Computed values

r2SCAN predicts that InRhF6 (indium rhodium fluoride) (space group R-3) (at 300 K) has a κ_ph of 8.4 W/mK, an isotopically pure lattice thermal conductivity of 8.4 W/mK, a lattice thermal conductivity at a crystallite size of 100 nm of 5.9 W/mK, a phonon thermal diffusivity D_ph of 3.2 mm²/s, a C_V per unit volume of 2.61 MJ/(m³ K) and a heat-capacity-weighted relative anharmonic linewidth (% of phonon frequency) of 2.8. r2SCAN+rVV10 predicts that K4ZnAs2 (space group R-3m) (at 300 K) has a κ_ph of 1.3 W/mK, an isotopically pure lattice thermal conductivity of 1.3 W/mK, a lattice thermal conductivity at a crystallite size of 100 nm of 1.1 W/mK, a phonon thermal diffusivity D_ph of 1.2 mm²/s, a C_V per unit volume of 1.13 MJ/(m³ K) and a heat-capacity-weighted relative anharmonic linewidth (% of phonon frequency) of 3.5. r2SCAN+rVV10 predicts that VOF3 (space group Pc) (at 300 K) has a κ_ph of 1.6 W/mK, an isotopically pure lattice thermal conductivity of 1.6 W/mK, a lattice thermal conductivity at a crystallite size of 100 nm of 1.5 W/mK, a phonon thermal diffusivity D_ph of 0.61 mm²/s, a C_V per unit volume of 2.56 MJ/(m³ K) and a heat-capacity-weighted relative anharmonic linewidth (% of phonon frequency) of 4.2. r2SCAN gives Ca2ScNbO6 (space group P21/c) (at 300 K) a lattice thermal conductivity (κ_l) along [100] of 5.0 W/mK, a lattice contribution to the b-axis thermal conductivity of 4.7 W/mK and a c-axis lattice thermal conductivity of 5.2 W/mK. r2SCAN+rVV10 predicts that La3Au3Sb4 (space group I-43d) (at 600 K) has a κ_ph of 0.86 W/mK, an isotopically pure lattice thermal conductivity of 0.91 W/mK, a lattice thermal conductivity at a crystallite size of 100 nm of 0.67 W/mK, a phonon thermal diffusivity D_ph of 0.55 mm²/s, a C_V per unit volume of 1.57 MJ/(m³ K) and a heat-capacity-weighted relative anharmonic linewidth (% of phonon frequency) of 3.2. r2SCAN+rVV10 gives Na4BaCl6 (sodium barium chloride) (space group Cmcm) (at 300 K) a κ_ph of 1.2 W/mK, an isotopically pure lattice thermal conductivity of 1.2 W/mK, a lattice thermal conductivity at a crystallite size of 100 nm of 1.1 W/mK, a phonon thermal diffusivity D_ph of 0.73 mm²/s, a C_V per unit volume of 1.65 MJ/(m³ K) and a heat-capacity-weighted relative anharmonic linewidth (% of phonon frequency) of 4.6. r2SCAN predicts that Sr3CaMn2O5S2 (space group I-4m2) (at 600 K) has a lattice thermal conductivity (κ_l) along [100] of 2.7 W/mK, a lattice contribution to the b-axis thermal conductivity of 2.7 W/mK and a c-axis lattice thermal conductivity of 1.1 W/mK. r2SCAN gives Nd4Si3S12 (space group R3c) (at 600 K) a lattice thermal conductivity (κ_l) along [100] of 0.38 W/mK, a lattice contribution to the b-axis thermal conductivity of 0.38 W/mK and a c-axis lattice thermal conductivity of 0.56 W/mK. r2SCAN+rVV10 predicts that Ca2ZnSbAs (space group P21/m) (at 300 K) has a κ_ph of 2.1 W/mK, an isotopically pure lattice thermal conductivity of 2.1 W/mK, a lattice thermal conductivity at a crystallite size of 100 nm of 1.5 W/mK, a phonon thermal diffusivity D_ph of 1.5 mm²/s, a C_V per unit volume of 1.45 MJ/(m³ K) and a heat-capacity-weighted relative anharmonic linewidth (% of phonon frequency) of 2.2. r2SCAN+rVV10 predicts that Bi2SeS2 (space group R-3m) (at 300 K) has a κ_ph of 2.4 W/mK, an isotopically pure lattice thermal conductivity of 2.4 W/mK, a lattice thermal conductivity at a crystallite size of 100 nm of 1.7 W/mK, a phonon thermal diffusivity D_ph of 1.6 mm²/s, a C_V per unit volume of 1.46 MJ/(m³ K) and a heat-capacity-weighted relative anharmonic linewidth (% of phonon frequency) of 3.5. In the lab, Bi2SeS2 (Pnma) shows a thermal conductivity of 0.72 W/(m K) (polycrystal, 98% dense, 295 K, less the electrons' part, laser flash). r2SCAN predicts that NaZr2(AsO4)3 (space group R-3c) (at 300 K) has a κ_ph of 1.6 W/mK, an isotopically pure lattice thermal conductivity of 1.6 W/mK, a lattice thermal conductivity at a crystallite size of 100 nm of 1.4 W/mK, a phonon thermal diffusivity D_ph of 0.81 mm²/s and a C_V per unit volume of 1.95 MJ/(m³ K). r2SCAN gives La2MnCuAs2O2 (space group P-4m2) (at 600 K) (remark: metallic, and in good metals electrons carry most of the heat; the lattice part leaves out scattering by electrons, so may be too high) a κ_ph of 2.9 W/mK, an isotopically pure lattice thermal conductivity of 2.9 W/mK, a lattice thermal conductivity at a crystallite size of 100 nm of 2.3 W/mK, a phonon thermal diffusivity D_ph of 1.3 mm²/s, a C_V per unit volume of 2.17 MJ/(m³ K) and a heat-capacity-weighted relative anharmonic linewidth (% of phonon frequency) of 4.7.